DFT results

Q: What does DFT-PBEsol give for the (11-20) face of Zn5SSe2Te2 (space group R3m) (4.1-Å-thick slab)?
A: The computed direct band gap is 2.490 eV.

Q: What does DFT-PBE give for rhombohedral germanium monotelluride ((0001)-plane biaxial strain: +1.5%)?
A: The computed direct band gap is 0.755 eV.

Q: What does PBE0@PBE give for the (11-20) surface of CdZnSe2 (space group P3m1) (6.3 Å film)?
A: The computed direct band gap is 3.436 eV.
As measured, bulk CdZnSe2 (alloy, F-43m) has a band gap of 2.1 eV (experimental value quoted from Adachi's 2009 compilation).

Q: What does DFT-PBE give for rhombohedral perovskite potassium niobium oxide?
A: The computed direct band gap is 3.102 eV.

Q: What does rSCAN give for half-Heusler LiCdP (space group F-43m)?
A: The computed direct band gap is 1.100 eV.
Measurements on LiCdP (F-43m) find a band gap of 1.3 eV (half-Heusler).

Q: What does HSEsol give for the (001) surface of ZrTiO4 (space group P2/c) (7.7 Å film)?
A: The computed direct band gap is 3.986 eV.
Experiment gives bulk ZrTiO4 (alloy, Pbcn) a band gap of 3.65 eV (diffuse reflectance at room temperature).

Q: What does DFT-r2SCAN give for the (110) face of cubic boron monoarsenide (space group F-43m) (15.2-Å-thick slab)?
A: The computed direct band gap is 1.742 eV.
As measured, bulk BAs (zinc blende, F-43m) has a smallest direct gap of 4.12 eV (300 K, spectroscopic ellipsometry).

Task: estimate the DFT-HSE06 result for zinc-blende GaP (space group F-43m).
Answer: computed direct band gap 2.716 eV
In the lab, GaP (F-43m) shows a smallest direct gap of 2.88 eV.

Q: What does PBEsol0 give for Pb2TiSnO6 (space group P4mm) (uniaxially strained by +2% along [110], zero transverse strain)?
A: The computed direct band gap is 4.157 eV.

Q: What does PBE+D3(BJ) give for cubic perovskite caesium cadmium bromide (space group Pm-3m)?
A: The computed direct band gap is 1.135 eV.
As measured, CsCdBr3 (P63/mmc) has an optical gap of 4.1 eV (experimental value quoted from earlier work).

Q: What does B3LYP give for BeZn2S3 (space group P3m1) ((10-10)-plane biaxial strain: +1%)?
A: The computed direct band gap is 4.361 eV.

Task: estimate the DFT-PBEsol result for InAlSb2 (space group P-4m2).
Answer: computed direct band gap 0.482 eV

Q: What does HSE06@PBE give for monoclinic InGaO3 (space group C2/m) (uniaxial strain ε = -1.5% along [010])?
A: The computed direct band gap is 3.510 eV.
Experiment gives unstrained InGaO3 (β-Ga2O3 type, C2/m) a band gap of 3.3 eV (approximate).

Task: estimate the PBE+D3(BJ) result for 4H-carborundum (space group P63mc) (uniaxial strain ε = -2% along [0001]).
Answer: computed direct band gap 3.439 eV
In experiments on unstrained SiC (3C, F-43m), the smallest direct gap is 6.0 eV (298 K).

Task: estimate the HSE03 result for rutile-type manganese difluoride.
Answer: computed direct band gap 4.641 eV and largest local magnetic moment (spin contribution) 4.638 μB
As measured, it has a band gap of 9.0 eV (rutile) and an ordered moment of 5 μB (rutile, for Mn).

Q: What does GW (G0W0 from PBE) give for MgSiN2 (space group P3m1) (+1% biaxial strain in the (0001) plane)?
A: The computed direct band gap is 2.637 eV.
As measured, MgSiN2 (Pna21) has a smallest direct gap of 6.35 eV (film, optical transmittance).

Q: What does DFT (LDA) give for lithia (Li2O) (space group Fm-3m) (under 8 GPa pressure)?
A: The computed direct band gap is 6.527 eV.

Q: What does PBE0 give for Zn2SeTe (space group R3m)?
A: The computed direct band gap is 1.942 eV.
Experiment gives ZnSe0.5Te0.5 (alloy, F-43m) a band gap of 2.3 eV.

Task: estimate the HSE06@PBE result for MgGeN2 (space group P3m1).
Answer: computed direct band gap 1.496 eV
In experiments on MgGeN2 (Pna21), the band gap is 4.28 eV (film, optical transmittance).

Task: estimate the PBE+rVV10L+U result for cadmium germanium nitride (CdGeN2) (space group R-3m).
Answer: computed direct band gap 0.956 eV

Q: What does GW (G0W0 from PBE) give for InAlN2 (space group P3m1) (fixed GaAlN2 cell)?
A: The computed direct band gap is 2.714 eV.
Experiment gives Al0.5In0.5N (alloy, wurtzite, P63mc) an optical gap of 2.56 eV (film, sputtered on sapphire, degenerate n-type 10^20-10^21 cm-3, Burstein-Moss shifted).

Task: estimate the TASK result for zinc-blende ZnS (uniaxial strain ε = -3% along [001]).
Answer: computed direct band gap 3.823 eV
Experiment gives unstrained ZnS (zinc blende, F-43m) a band gap of 3.7 eV.

Q: What does HSE06@PBE give for Mg4Zr2SiGeN8 (space group P1)?
A: The computed direct band gap is 4.145 eV.

Task: estimate the DFT-PBEsol result for rock-salt magnesia ((001)-plane biaxial strain: +1.2%).
Answer: computed direct band gap 4.460 eV
When unstrained MgO (Fm-3m) is measured, the band gap is 7.7 eV (approximate).

Q: What does HSE06@PBE give for B1 lithium chloride?
A: The computed direct band gap is 7.874 eV.
As measured, it has a band gap of 9.4 eV (NaCl structure).

Q: What does HSE06@PBE give for lithium bismuthate (LiBiO3) (space group R-3c) (fixed LiNbO3 cell)?
A: The computed direct band gap is 2.574 eV.
In the lab, unstrained LiBiO3 (Pccn) shows an optical gap of 1.8 eV (diffuse reflectance).

Q: What does HSE06@PBE give for the (110) surface of zinc-blende AlP (space group F-43m) (5.8 Å film)?
A: The computed direct band gap is 1.302 eV.
Experimentally, bulk AlP (F-43m) has a smallest direct gap of 3.6 eV (298 K, at zone centre).

Task: estimate the DFT-PBEsol result for GeSi9 (space group R3m) ((0001)-plane biaxial strain: -3%) (remark: doubtful: the gap is so narrow that the bands may be crossed or inverted).
Answer: computed direct band gap 1.469 eV

Q: What does GW (G0W0 from PBE) give for NaCl-type calcium monoselenide?
A: The computed direct band gap is 4.652 eV.
Experimentally, it has a smallest direct gap of 4.9 eV (NaCl type, single crystal, 2 K, direct gap at X point).

Q: What does DFT-PBEsol give for the (0001) face of InCu3O2 (space group R-3m) (13.0-Å-thick slab)?
A: The computed direct band gap is 0.283 eV.

Q: What does DFT-PBEsol give for GaAlSb2 (space group R3m) ((0001)-plane biaxial strain: -1.2%)?
A: The computed direct band gap is 0.381 eV.

Q: What does HSE06@PBE give for SnSi7C8 (space group Cm)?
A: The computed direct band gap is 2.621 eV.